Al4Cd3Ag5(0001) (P-6m2); GGA-PBEsol; surface energy 0.49 J/m²
Co4NiPt3 (Immm); r2SCAN + SOC; spin magnetisation 1.12 T
RuCa3O5 (P21/c); r²SCAN; density 4.15 g/cm³; energy above competing phases 29 meV/atom; cohesive energy 5.53 eV/atom
Zn4O3S (I-42m); r2SCAN + SOC; undoped carriers of each sign (900 K) 2.2e+16 per cm³
LiFeGe2O6 (C2/c); r2SCAN+U; field gradient Vzz (Ge) -7.22 ×10²¹ V/m²; field gradient's asymmetry (Ge) 0.22; quadrupole coupling size (Ge) 34.2 MHz; highest NQR line (Ge) 5.68 MHz
NbTi2Zr (P4/mmm); r²SCAN (remark: The state that began with all its spins parallel has lost its moments, and lies 68 meV per spin above this order in r2SCAN, which is far less than parallel spins do in the model. So its spins don't follow the model, and none of these values can be relied on); Curie Weiss temperature -372 K
WMoTa2S8 (Pmm2); rVV10; volume 19.3 Å³ per atom
C8H8HoNO9 (P-1); r2SCAN+rVV10; bulk over shear modulus 2.99; longitudinal sound speed 4.38 km/s; transverse sound speed 2.11 km/s; mean sound speed 2.37 km/s; Debye temperature 328 K; minimum lattice thermal conductivity 1.0 W/(m K)
AlO3H3 (P212121); r²SCAN; distance to the next valence band 0.00 eV
AuBa4I2Br (P2/m); r2SCAN+rVV10; mean Bader charge (Ba) 1.23 e; mean Bader charge (Au) -2.04 e; mean Bader charge (I) -0.95 e; mean Bader charge (Br) -0.97 e
Au2SrP4 (Fddd), conduction electrons; r2SCAN + SOC (remark: The undoped crystal's own electrons and holes change the coefficient by 10 μV/K or more up to 10¹⁸ per cm³ at 300 K, up to 10²⁰ at 600 K and up to 10²⁰ at 900 K, and the second set's often at heavier doping and lower temperature too. Those values, of which some even have their sign reversed, hang on the gap, and on giving electrons and holes the same relaxation time. r2SCAN usually makes a gap too narrow. HSE06 gives these bands a gap of 0.45 eV); Seebeck coefficient at 300 K (doping 1e+18 per cm³) -261 μV/K; Seebeck coefficient at 300 K (doping 1e+19 per cm³) -262 μV/K; Seebeck coefficient at 300 K (doping 1e+20 per cm³) -133 μV/K; Seebeck coefficient at 300 K (doping 1e+21 per cm³) -43 μV/K
C10H12N8O4 (C2/c); HSE; calculated least direct gap 2.92 eV; calculated band gap with spin-orbit coupling 2.91 eV
Ba6Ge2O (P21/c); r²SCAN; shear modulus 12.0 GPa; Young's modulus 30.6 GPa; Poisson ratio 0.27; density 4.80 g/cm³; hydrostatic bulk modulus 22.2 GPa; universal anisotropy index 0.37
AlYN2 (P3m1), +1.5% uniaxial strain along [1-100]; PET-OMat-S (machine-learned potential); energy relative to the unstrained cell 1.108 meV/atom; uniaxial stress, positive in tension 1.617 GPa
HfS2/PdS2 heterobilayer; HSE06 with r2SCAN's spin-orbit shift; calculated lower sheet's gap 2.21 eV; calculated upper sheet's gap 2.01 eV
VSb (Pmma); r2SCAN+rVV10; net spin moment (with spin-orbit coupling) 0.09 μB per formula unit
cubic Cu3NbSe4(100) deposited on orthorhombic RuP2(101); r2SCAN+rVV10 with HSE06 band edges; valence offset (film less substrate) -0.42 eV; conduction offset (film less substrate) 0.68 eV
Al3NiZr (P21/m); r²SCAN; resistivity times mean free path along worst axis 33.2 ×10⁻¹⁶ Ω m²
InYBa2Te5 (Cmc21); PBE+D3; lattice constant a 4.520 Å; lattice constant b 20.011 Å; lattice constant c 14.029 Å [experiment: a = 4.514, b = 20.087, c = 14.093 Å (153 K, diffraction, on the paper's own axes)]
ZnBi2O4 (C2/m); r²SCAN; calculated band gap 2.23 eV
monoclinic HfO2 (P21/c), Ti on Hf's site next to interstitial F; HSE (remark: the host may rearrange around Ti_Hf–F_i(0); Ti_Hf–F_i can rearrange into a lower defect; the host may rearrange around F_i(0); F_i can rearrange into a lower defect); binding energy (positive if they attract) (Ti_Hf(0) + F_i(0) → Ti_Hf–F_i(0)) 0.23 eV
TlCuHgCl5 (C2/c); r2SCAN+U+rVV10; electrons per atom (filled shells, Tl 6s) 2.0; band centre from the valence band top (filled shells, Tl 6s) -2.70 eV; electrons per atom (filled shells, Tl 6p) 0.8; electrons per atom (filled shells, Cu 3d) 9.3; band centre from the valence band top (filled shells, Cu 3d) -3.50 eV; electrons per atom (filled shells, Hg 5d) 10
ZnCaSrP2 (Cmc21), holes; HSE06 + SOC; Seebeck coefficient at 900 K (doping 1e+18 per cm³) 548 μV/K; Seebeck coefficient at 900 K (doping 1e+19 per cm³) 392 μV/K; Seebeck coefficient at 900 K (doping 1e+20 per cm³) 208 μV/K; Seebeck coefficient at 900 K (doping 1e+21 per cm³) 83 μV/K
Mo3S2SeTe3 (Cm), at 6 GPa; r2SCAN+D3(BJ); lowest optical phonon at the zone centre (negative if imaginary) 85.58 cm⁻¹
film of Pd(111) on TiO2(001) (anatase type); r2SCAN+rVV10 (remark: this method failed a lab check: a work of adhesion's change between two substrates); work of separation 1.35 J/m²; work of adhesion (at most twice the metal's surface energy) 1.35 J/m²; contact angle 107 degrees
Ga2ZnS4 (P-42m); HSE; calculated least direct gap 3.18 eV
Mo2Ca3O7 (Cc); r2SCAN+U and HSE06; static permittivity 16.9
Fe13Zn3 (Amm2); r2SCAN + SOC; spin magnetisation 2.06 T
GaCa3N3 (P63/m); r²SCAN; electron mass (in the ab plane) 0.24 m_e; electron mass (along c) 0.40 m_e
CuPd3La2P4 (P-4m2); r²SCAN; unscreened plasma energy of free electrons 3.48 eV; least unscreened plasma energy over polarisations 2.50 eV; lowest plasmon 15.95 eV; sunlight absorbed by an opaque piece 49 %; daylight through a 10 nm film 32 %; width of hyperbolic range 0.00 eV
InSr2As2 (Cmc21); r2SCAN+rVV10; plasma frequency 2.04 eV; rms Fermi velocity 4.57 ×10⁵ m/s; resistivity times mean free path 57.4 ×10⁻¹⁶ Ω m²; lowest plasma frequency 1.04 eV; highest plasma frequency 3.12 eV; resistivity times mean free path along best axis 26.4 ×10⁻¹⁶ Ω m²
Al2Fe5W (I4/mmm); r²SCAN; largest spin moment within a sphere 2.86 μB